TiNbMoCu in F4̄3m, #216, (001) biaxial strain, ε = +1% | DFT-r2SCAN | frequency of the lowest Γ-point optical mode (negative values denote imaginary frequencies): 168.2 cm-1
Lu₆Ni₂Sn in Immm, #71 | DFT-r2SCAN | intensity reflection coefficient at 450 nm: 48 % | intensity reflection coefficient at 550 nm: 52 % | intensity reflection coefficient at 633 nm: 54 % | intensity reflection coefficient at 650 nm: 54 %
GaTe in R-3m | HSE06 + SOC | intrinsic Seebeck coefficient at 600 K: -69 μV K⁻¹ | intrinsic Seebeck coefficient at 900 K: -79 μV K⁻¹
LiLuW2O8 in P2/c | DFT-r2SCAN (remark: without LO-TO splitting) | highest phonon wavenumber at q = 0 (without LO–TO splitting): 921 cm-1
CaP2O6 in P21/c | DFT-r2SCAN | V/N: 12.8 Å3/atom [measured: volume = 12.71 Å³/atom (diffraction)]
YRuCu in Imma, +2% biaxial strain in the (001) plane, other dimensions held | DFT-r2SCAN | frequency of the lowest Γ-point optical mode (negative values denote imaginary frequencies): 106.9 cm-1
ZrTaAs in Pnma, #62 | DFT-r2SCAN | unscreened Drude plasma frequency ħω_p: 3.13 eV | unscreened plasma energy (minimum over polarisation directions): 2.82 eV | position of the lowest plasmon resonance: 19.92 eV | absorptance averaged over the solar spectrum in the opaque limit: 44 % | visible light transmission (VLT) through a 10 nm film: 20 % | bandwidth of hyperbolic dispersion: 0.00 eV
Zr₄AuAlN₂ in P6̄m2, #187 | DFT-r2SCAN | modulus of rigidity (G): 84.9 GPa | Young modulus: 216 GPa | Poisson ratio: 0.27 | ρ_calc: 7.78 g cm⁻³ | K: 160 GPa | universal anisotropy index A^U: 0.02
KCu₃O₂ in P2, #3 | DFT-PBEsol (remark: doubtful) | εs: 9.8
Tm₂Ni₂Sn in P4/mbm, #127 | DFT-r2SCAN | density of electronic states at εF: 0.54 per eV per atom
FeMn₂S₄ in C2/m, #12 | DFT-HSE06 (remark: doubtful: the cell isn't fully relaxed) | E_form: -0.67 eV atom⁻¹
SrAl₂Ge₂ in P3̄m1, #164 | DFT-r2SCAN | mean vibrational wavenumber of the Sr sublattice: 113 cm-1 | mean vibrational wavenumber of the Al sublattice: 253 cm-1 | mean vibrational wavenumber of the Ge sublattice: 161 cm-1